Experimental results

Experiment gives ZnGa2O4 (spinel, Fd-3m, Z = 8) a unit-cell volume of 579 Å³. Experiment gives BaCuN (C2/c, 36 atoms per cell, diffraction) a unit-cell volume of 744 Å³. Experiments find that Cr2CdSe4 (Fd-3m, Z = 8, diffraction) has a unit-cell volume of 1239 Å³. Experiment gives Te (P3121, 3 atoms per cell, diffraction) a unit-cell volume of 101.8 Å³. Experiments find that Ag2SrSiS4 (tetragonal, I-42m, 16 atoms per cell) has a unit-cell volume of 348.7 Å³. Experiment gives Bi2Te7Cl8 (P-1, Z = 2, diffraction) a unit-cell volume of 1039 Å³. Experiments find that Ni2In (NiAs type, P63/mmc, 6 atoms per cell, composition may deviate from nominal) has a unit-cell volume of 77.93 Å³. Experiment gives NdCuO2 (R-3m, hexagonal axes, 12 atoms per cell, diffraction) a unit-cell volume of 203.8 Å³.